Simulation summary

PbTe5O11 (C2/c)
functional: DFT (r2SCAN)
volume: 16 Å³/atom

C₆H₁₀N₄O (P1̄, No. 2)
functional: r²SCAN+rVV10
volume: 10 Å³/atom
measured: volume = 10.34 Å³/atom (123 K, diffraction)

Al₂Hg (Fm3̄m, No. 225)
functional: DFT (r2SCAN)
volume: 20 Å³/atom

Al₇CoCu₆ (P2/m, No. 10)
functional: MACE-MPA-0 (machine-learned potential)
volume: 13 Å³/atom

CGaHf₂ (R3̄m, No. 166)
functional: PET-MAD-S 1.6 (machine-learned potential)
volume: 16 Å³/atom

Ca₄O₅S₃Sn₂ (Pm, No. 6), +0.5% biaxial strain in the (001) plane
functional: DFT (PBEsol)
volume: 17 Å³/atom

CaIn₂OS₃ (Cm, No. 8)
functional: DFT-LDA
volume: 20 Å³/atom

AlCaMgSi₂ (I4̄m2, No. 119)
functional: MACE-MPA-0 (machine-learned potential)
volume: 20 Å³/atom

Ho₄S₃ (R3̄m, No. 166)
functional: DFT (r2SCAN)
volume: 23 Å³/atom

C₂₈H₂₂O₂S₄ (P2₁/c, No. 14), at 4 GPa
functional: DFT-LDA
volume: 8 Å³/atom
measured: C28H22O2S4 (P21/c) at ambient pressure: volume = 10.96 Å³/atom (173 K, diffraction)

double perovskite Ba₂MgO₆W
functional: SCAN
volume: 13 Å³/atom
measured: volume = 13.32 Å³/atom (diffraction)

Ge₂Si (P3m1, No. 156), -2.25% biaxial strain in the (0001) plane
functional: PET-OMat-S (machine-learned potential)
volume: 22 Å³/atom

CdGe₁₁Se₁₂ (Pmc2₁, No. 26)
functional: r²SCAN+rVV10
volume: 24 Å³/atom

Rb₃S₆Sn₂U (C2/m, No. 12)
functional: r²SCAN+rVV10
volume: 28 Å³/atom

KLuTe₂ (R3̄m, No. 166)
functional: DFT (PBEsol)
volume: 33 Å³/atom

Au₂PdTi (Pmmn, No. 59)
functional: DFT (r2SCAN)
volume: 16 Å³/atom

As₂MnO₄ (C2, No. 5)
functional: r²SCAN+U
volume: 16 Å³/atom

Fe₅O₁₃P₃ (P2₁/m, No. 11)
functional: r²SCAN+U
volume: 12 Å³/atom

Zr2CO (R-3m), at 6 GPa
functional: MACE-MPA-0 (machine-learned potential)
volume: 12 Å³/atom

monoclinic O₃Tb₂
functional: DFT (r2SCAN)
volume: 14 Å³/atom
measured: volume = 14.19 Å³/atom (diffraction)

AlBaGe₂In (P3m1, No. 156)
functional: DFT (r2SCAN)
volume: 27 Å³/atom

AlNaTe₂ (P3̄m1, No. 164)
functional: PBEsol+D3(BJ)
volume: 25 Å³/atom

Br₂F₂KRb (Cmcm, No. 63)
functional: DFT (r2SCAN)
volume: 25 Å³/atom

Al₃As₂Sb (P3m1, No. 156)
functional: SCAN
volume: 25 Å³/atom